First-principles data

bismuth phosphide (space group C2/m, #12); r2SCAN+rVV10; D(E_F) with spin-orbit interaction 0.31 per eV per atom
Sr2GeO4 (space group I4/mmm), +0.5% biaxial strain in the (001) plane; DFT (r2SCAN); a-axis lattice constant 3.859 Å; cell parameter along the c axis 12.34 Å; crystallographic density D_x 5.637 g/cm³; ⟨d_NN⟩ 2.077 Å; min. Ge–1NN distance 1.896 Å; longest Ge–X distance (X = first-shell neighbor) 1.930 Å
Zr2Rh2Al (space group Immm, #71); DFT (r2SCAN); shear modulus 42.9 GPa; elastic modulus (E) 118 GPa; Poisson ratio 0.38; crystallographic density D_x 7.75 g/cm³; B 162 GPa; universal anisotropy 1.8
CsCa8Ga9Ta2Si6TeO42 (space group P1); r2SCANh; crystallographic density D_x 4.62 g/cm³; energy above the convex hull of competing phases 45 meV atom⁻¹
ZrAuAl (space group P63/mmc, #194), ε = +3% along [11-20], all other strain components zero; DFT (PBEsol) (remark: without LO-TO splitting); top zone-centre optical mode 305 cm-1
Cu2CdSnTe3Se (space group Cm); r2SCAN+rVV10; D(E_F) with spin-orbit interaction 0.008 per eV per atom
Fe7Co5PtNi (space group P4mm), at 20 GPa; DFT (PBEsol); density of states within about 0.4 eV of the Fermi energy 0.974 states/eV per atom; spin polarization around the Fermi energy -53.00 %; largest single-site spin moment (m_max) 2.653 μB
Sr5CaTe6 (space group C2/m, #12); r2SCAN+rVV10; square root of the a-axis mean-square displacement of Te at 298 K 0.105 Å; √⟨u_b²⟩ of Te at 298 K 0.105 Å; rms displacement of Te along c at 298 K 0.105 Å
Ba2PuO6 (space group C2/m, #12); DFT (r2SCAN); closest Pu–O contact distance 1.95 Å; closest Ba–O contact distance 2.68 Å
CrTiTe4 (space group C2/m); hybrid DFT (HSE06); calculated energy gap 0.00 eV
LiLa2Rh4P3 (space group P-4m2, #115); DFT (r2SCAN); ΔH_f -1.16 eV atom⁻¹
carbon tetraiodide (space group I-42m, #121), uniaxial strain ∥ [110]: -1.6%; HSE06+D3; a-axis lattice constant 6.397 Å; cell parameter along the c axis 9.831 Å; crystallographic density D_x 4.291 g/cm³; ⟨d_NN⟩ 2.150 Å; min. I–1NN distance 2.150 Å; longest I–X distance (X = first-shell neighbor) 2.151 Å; vs observed: unstrained CI4 (I-42m): a = 6.409, c = 9.558 Å; unstrained CI4 (cubic): density = 4.34 g/cm³ (293 K)
Ba2AgZn6Al (space group C2/m); DFT (r2SCAN); compression modulus 48 GPa
Fr4PtS (space group P4/mmm); r2SCAN shifted to the HSE06 gap; index of refraction at 589 nm for light polarized perpendicular to the c-axis 2.43; refractive index n_c at 589 nm 2.39
GaHfMoO6 (space group P42nm); r2SCAN+U; number of electrons in occupied 4d states per Mo atom 3.4; occupied Mo 4d band center relative to the valence band maximum -4.10 eV; number of electrons in occupied 2p states per O atom 4.9; occupied O 2p band center relative to the valence band maximum -3.12 eV
GaSb (space group F-43m), O migration by the interstitial mechanism, zinc-blende, charge 0; hybrid DFT (HSE06); barrier to long-range migration in three dimensions 1.45 eV
NiGe(101) (Pnma) on a CsPbCl3(110) (Pm-3m) substrate; r2SCAN+rVV10; shortest nearest-neighbor distance across the interface 2.20 Å; interface dipole (ID) 0.358 eV
NaTbP4O12 (space group P21/c); r2SCAN shifted to the HSE06 gap; refractive index n along [010] at λ = 589 nm 1.60; refractive index at 589 nm for light polarized along a 1.60; refractive index at 589 nm normal to the ab plane 1.63
Cd3SeF4 (space group Cc); hybrid DFT (HSE06); calculated smallest valence-to-conduction band separation at the same k-point 2.96 eV; calculated band gap with SOC 2.84 eV
film of TaS2(0001) (P63/mmc) on BaGeO3(001) (P212121); r2SCAN+rVV10 with HSE06 band edges (remark: this method failed a lab check: a barrier's change between two metals on one substrate); n-type SBH 4.31 eV; p-type SBH 1.20 eV
Ca3Ag3Al8 (space group Immm, #71); DFT (r2SCAN); interband ε_2 at 0.5 eV 31; interband ε_2 at 0.75 eV 22; interband ε_2 at 1 eV 29; interband ε_2 at 1.25 eV 46; interband ε_2 at 1.5 eV 33; interband ε_2 at 2 eV 25
Ni4PdZn5 (space group P4/mmm, #123); DFT (r2SCAN); ΔH_f -0.30 eV atom⁻¹
ZrRhPdGa (space group I-4m2, #119); DFT (r2SCAN); average interband ε₂ between 800 and 2500 nm 30
Mg7Ga (space group I4/mmm, #139); DFT (r2SCAN); mean Bader charge on magnesium atoms 0.51 e; mean Bader charge on gallium atoms -3.59 e
Ni2AgCu2In (space group P-6m2, #187); PBEsol+SOC; density of states within about 0.2 eV of the Fermi energy 0.530 states/eV per atom
ordered TiPtGe0.5Si0.5 (space group R3m, #160); SevenNet-l3i5 (machine-learned potential); lowest q = 0 optical phonon frequency ν_opt (minus sign if imaginary) 43.81 cm-1
AgUI6 (space group P-31m, #162); r2SCAN+rVV10 shifted to the HSE06 gap; long-wavelength index of refraction 2.40; ε_inf 5.76; n at 589 nm 2.51; double refraction at long wavelengths 0.121; Δn at 589 nm 0.362; photon energy at which the direct absorption coefficient reaches 1 μm⁻¹ 1.58 eV
AgAlSnTe4 (space group I-4, #82), calculated at 600 K; r2SCAN+rVV10; cubic-to-harmonic force ratio in percent at classical thermal displacements 29; percentage share of four-phonon interactions in the scattering of heat-conducting phonons 27; percentage of κ_lat carried by phonon coherences 8
Ba2SeH2 (space group I4/mmm, #139); hybrid DFT (HSE06); calculated energy gap 2.98 eV
MnPd5Bi (space group P4/mmm, #123); DFT (r2SCAN); shear modulus 46.6 GPa; elastic modulus (E) 125 GPa; Poisson ratio 0.35; crystallographic density D_x 10.9 g/cm³; B 135 GPa; universal anisotropy 0.86
perovskite NdNiO3 (space group Pnma, #62); hybrid DFT (HSE06) (remark: 4f moments left out); largest absolute integrated magnetization in any Ni atomic sphere 1.18 μB; vs observed: ordered moment = 0.9 μB (perovskite, for Ni, approximate value, polarized neutron diffraction)
beta-Si3N4 (space group P63/m), Ce on Si's site; hybrid DFT (HSE06); zero-phonon energy for hole capture at a centre of charge -1 3.05 eV; reorganization energy for hole capture by the q = -1 defect 0.73 eV; average phonon energy ⟨ħω⟩ for hole trapping at a defect of charge -1 101 meV; lower limit of the Huang-Rhys parameter for hole capture at q = -1 7.2; classical energy barrier for hole capture by multiphonon emission at charge -1 1.85 eV; emission peak energy for radiative hole capture in charge state -1 2.32 eV